DFT results

Formula	Symmetry	Case	Method	Result	expt.
monoclinic Co<sub>3</sub>Li<sub>2</sub>NaO<sub>6</sub>	C2/m	-	PBEsol	density 5.084 g/cm³; mean distance to the nearest neighbour 1.955 Å; lattice constant a 4.933 Å; lattice constant b 8.538 Å; lattice constant c 5.079 Å; β of the conventional cell 109.0 °	-
orthorhombic Hf<sub>3</sub>Sb<sub>3</sub>SnZr<sub>2</sub>	Cmcm	-	r2SCAN	density 10.20 g/cm³; cohesive energy 5.20 eV/atom; states at Fermi level 0.61 per eV per atom	-
RbZn4As2P	P4/mmm	-	r2SCAN	density 5.05 g/cm³; energy above competing phases -3 meV/atom; cohesive energy 2.37 eV/atom	-
Pt2In2O7	Fd-3m	-	r2SCAN	density 9.74 g/cm³; energy above competing phases -113 meV/atom; cohesive energy 4.57 eV/atom	-
trigonal Cu<sub>2</sub>MgTe<sub>2</sub>	P-3m1	-	r2SCAN	density 6.19 g/cm³; energy above competing phases 104 meV/atom; cohesive energy 3.16 eV/atom	-
cubic BrCl<sub>2</sub>Rb	Pa-3	-	r2SCAN	density 2.89 g/cm³; energy above competing phases -64 meV/atom; cohesive energy 2.40 eV/atom	-
FeSi-type osmium monosilicide	P2<sub>1</sub>3	-	r2SCAN	density 13.46 g/cm³; energy above competing phases -2 meV/atom; cohesive energy 6.77 eV/atom	density = 13.71 g/cm³ (FeSi type)
1T-Sc2CCl2	P-3m1	-	r²SCAN+rVV10	density 3.18 g/cm³; energy above competing phases -59 meV/atom; cohesive energy 5.63 eV/atom	-
trigonal La<sub>4</sub>O<sub>15</sub>SrTi<sub>4</sub>	P321	-	PBEsol	density 6.20 g/cm³	-
hexagonal Ca<sub>3</sub>Mg<sub>3</sub>Sb<sub>4</sub>	P6<sub>3</sub>mc	-	r2SCAN	density 3.88 g/cm³; cohesive energy 3.11 eV/atom	-
orthorhombic Au<sub>3</sub>InSb<sub>2</sub>	Cmcm	-	r²SCAN+rVV10	density 11.46 g/cm³; energy above competing phases 36 meV/atom; cohesive energy 3.36 eV/atom; states at Fermi level 0.33 per eV per atom	-
hexagonal AuBaSb	P6<sub>3</sub>/mmc	-	r²SCAN+rVV10	density 8.24 g/cm³; cohesive energy 4.01 eV/atom; states at Fermi level 0.03 per eV per atom	-
tetragonal As<sub>3</sub>Li<sub>7</sub>Na<sub>2</sub>	I4/mmm	-	r2SCAN	density 2.82 g/cm³; cohesive energy 2.55 eV/atom	-
hexagonal Al<sub>3</sub>Ba<sub>2</sub>CaSi<sub>3</sub>	P6<sub>3</sub>/mcm	-	r2SCAN	density 3.38 g/cm³; cohesive energy 3.87 eV/atom; states at Fermi level 0.48 per eV per atom	-
trigonal C<sub>6</sub>IRb<sub>2</sub>	P-3m1	-	rev-vdW-DF2	density 3.56 g/cm³; energy above competing phases 34 meV/atom; states at Fermi level 0.28 per eV per atom	-
tetragonal titanium(IV) oxysulfate	P4/nmm	without spin polarization	r²SCAN+U	density 3.27 g/cm³	TiO(SO4) (phase not stated): density = 2.96 g/cm³
tetragonal Na<sub>2</sub>PdSn<sub>2</sub>	I4<sub>1</sub>/amd	-	r2SCAN	density 5.64 g/cm³; energy above competing phases 69 meV/atom; cohesive energy 2.86 eV/atom; states at Fermi level 0.41 per eV per atom	-
orthorhombic AuBa<sub>2</sub>CdPb<sub>6</sub>	Amm2	-	r2SCAN	density 9.25 g/cm³; energy above competing phases 32 meV/atom; cohesive energy 2.96 eV/atom; states at Fermi level 0.35 per eV per atom	-
CrB-type tantalum monoboride	-	-	PBEsol	density 14.34 g/cm³; mean distance to the nearest neighbour 2.134 Å; lattice constant a 3.265 Å; lattice constant b 8.649 Å; lattice constant c 3.145 Å; mean distance from the Ta site to its 7 nearest neighbours 2.416 Å	density = 14.29 g/cm³ (CrB type, X-ray), a = 3.275, b = 8.66, c = 3.153 Å (on the paper's own axes)
monoclinic Co<sub>3</sub>Cs<sub>4</sub>I<sub>12</sub>	P2<sub>1</sub>/c	-	r²SCAN+rVV10	density 5.15 g/cm³; cohesive energy 2.72 eV/atom	-
cubic AuBiMg	F-43m	-	r2SCAN	density 9.74 g/cm³; energy above competing phases 57 meV/atom; cohesive energy 2.82 eV/atom; states at Fermi level 0.19 per eV per atom	-
monoclinic BeC<sub>2</sub>N<sub>4</sub>Zn	Cm	-	r2SCAN	density 2.89 g/cm³; cohesive energy 5.28 eV/atom	-
hexagonal perovskite barium nickelate	-	-	r²SCAN+U+rVV10	density 6.23 g/cm³; energy above competing phases -72 meV/atom	-
tetragonal GaPtRhSiU	P4/nmm	-	r2SCAN	density 11.98 g/cm³; energy above competing phases -43 meV/atom; cohesive energy 5.76 eV/atom; states at Fermi level 0.58 per eV per atom	-